Computed values

HSE run on Bi2Ca2Ba in Pnma, no. 62 finished: calculated least direct gap = 0.28 eV
HSE run on zincblende GeSi finished: calculated least direct gap = 2.62 eV
HSE run on Y2SiCl2 in P63mc, no. 186 finished: calculated least direct gap = 0.88 eV
HSE run on α′-V2NaO5 finished: calculated least direct gap = 1.18 eV; vs experimental value: optical gap = 0.9 eV (single crystal, 300 K, ellipsometry)
HSE run on GaGeSbO6 in P312 finished: calculated least direct gap = 3.50 eV, density = 6.51 g/cm³
r²SCAN run on ScSrCl5 in I4/mmm, no. 139 finished: calculated least direct gap = 4.47 eV
HSE run on Be3ZnTe4 in P-4m2, no. 115 finished: calculated least direct gap = 2.65 eV
HSE run on Ge2SiO6 in P42/mnm, no. 136 finished: calculated least direct gap = 4.73 eV
r2SCAN+rVV10 run on PdMgBr6 in Pnn2, no. 34 finished: calculated least direct gap = 0.67 eV
r2SCAN+U run on MnTiO4 in I41/a finished: calculated least direct gap = 0.94 eV
HSE run on Cs4TeS5 in Pmc21, no. 26 finished: calculated least direct gap = 2.11 eV, calculated band gap with spin-orbit coupling = 2.09 eV
HSE run on CuInTeS in I212121 finished: calculated least direct gap = 0.81 eV